DFT results

1. BeGeLi2O4 (#82): the RPA on the volume (on PBEsol's orbitals) V0 (RPA) 9.35 A^3/atom
2. Al2CuNaO4 (#164): the RPA on the volume (on PBEsol's orbitals) V0 (RPA) 9.84 A^3/atom
3. cesium lead iodide (CsPbI3) (#63): the RPA on the volume (on PBEsol's orbitals) V0 (RPA) 44.78 A^3/atom; vs experiment: CsPbI3 (Pnma): volume = 44.39 Å³/atom (293 K, diffraction)
4. ordered FrI0.6Br0.2Cl0.2 (#160): the RPA on the volume (on PBEsol's orbitals) V0 (RPA) 45.23 A^3/atom
5. M-fergusonite lutetium niobate: the RPA on the volume (on PBEsol's orbitals) V0 (RPA) 12.02 A^3/atom
6. NaLi6NbO6 (R-3m): the RPA on the volume (on PBEsol's orbitals) V0 (RPA) 9.80 A^3/atom